{"formula": "MgIr2Si", "sg": "Cmcm, No. 63", "xc": "r2SCAN meta-GGA", "ε′(633 nm)": 2.2, "ε2 at 633 nm": 11}
{"formula": "Ti8In4CN3", "sg": "P-3m1", "xc": "r2SCAN meta-GGA", "CIE L*": 78, "CIELAB a*": -1, "CIELAB b* (+ yellow, − blue)": 4, "chroma C*": 4}
{"formula": "YPtSn2", "sg": "P4/nmm, No. 129", "xc": "r2SCAN meta-GGA", "ε′(633 nm)": 3.9, "ε2 at 633 nm": 19}
{"formula": "RbEu3F10", "sg": "Fm-3m", "xc": "HSE06 hybrid DFT", "calculated minimum direct energy gap [eV]": 5.12}
{"formula": "C7H5FeNO5", "sg": "P21/c, No. 14", "xc": "r2SCAN+rVV10", "electron effective mass [m_0]": 3.30}
{"formula": "TaNbPt10", "sg": "C2/m, No. 12", "xc": "optPBE-vdW", "DOS near EF (about ±0.4 eV) [states/eV per atom]": 0.785, "excess enthalpy over a mechanical mixture of Cmmm NbPt5 and Cmmm TaPt5 [meV atom⁻¹]": 0.056}
{"formula": "1T-SnSe2", "sg": "P-3m1", "xc": "DFT (PBEsol)", "ΔHf [eV per atom]": -0.34, "experiment": "formation enthalpy -120 kJ/mol (298 K, thermochemical tables)"}
{"formula": "NiPdZn2", "sg": "P4/mmm", "xc": "r2SCAN meta-GGA", "average QTAIM charge of Ni [e]": -0.15, "average QTAIM charge of Pd [e]": -0.57, "average QTAIM charge of Zn [e]": 0.36}
{"formula": "Ti3Ru4Ge", "sg": "Pmmm", "xc": "r2SCAN meta-GGA", "unscreened plasma frequency [eV]": 2.37, "r.m.s. Fermi speed [×10⁵ m/s]": 4.68, "λ × ρ0 [×10⁻¹⁶ Ω m²]": 43.0, "smallest intraband plasma frequency [eV]": 1.96, "ωp,max [eV]": 2.93, "electrical resistivity times electron mean free path (ρ·λ) for transport along the best axis [×10⁻¹⁶ Ω m²]": 29.6}
{"formula": "BaSr2O3", "sg": "P-3m1", "case": "electrons", "xc": "HSE06 with spin–orbit coupling", "S (600 K, doping 1e+18 cm⁻³) [uV/K]": -613, "S (600 K, doping 1e+19 cm⁻³) [uV/K]": -416, "S (600 K, doping 1e+20 cm⁻³) [uV/K]": -224, "S (600 K, doping 1e+21 cm⁻³) [uV/K]": -72}
{"formula": "FeNiAs", "sg": "P4/nmm", "xc": "r2SCAN meta-GGA", "magnetic moment per atom [μB per atom]": 0.89}
{"formula": "Gd2Si2O7", "sg": "P21/c, No. 14", "xc": "r2SCAN meta-GGA", "ΔE_hull [meV atom⁻¹]": 9, "atomisation energy per atom [eV per atom]": 6.82, "density [g/cc]": 5.47, "experiment": "Gd2Si2O7 (Pna21): density 5.46 g/cm³ (X-ray density)"}
{"formula": "orthorhombic GeSe (100) with a fluorite CaF2 (111) overlayer", "xc": "r2SCAN+rVV10", "work of separation [J m⁻²]": 0.274, "shortest film–substrate distance [angstrom]": 2.80, "interface dipole Δ [eV]": -0.250}
{"formula": "HfMnSb2", "sg": "P-3m1, No. 164", "xc": "r2SCAN meta-GGA", "density of electronic states at εF [per eV per atom]": 0.38}
{"formula": "tetragonal ThOS (001)/orthorhombic CaTiO3 (010) stack", "xc": "r2SCAN+rVV10 with HSE06 band edges", "VBO (ThOS relative to CaTiO3) [eV]": -0.37, "CBO (ThOS relative to CaTiO3) [eV]": -2.45}
{"formula": "Cs3Ag2", "sg": "C2/m", "case": "spin-orbit: if heavy", "xc": "anisotropic Eliashberg theory in r2SCAN", "anisotropic Eliashberg Tc with the r2SCAN functional (incl. SOC correction, if any) [K]": 0.0}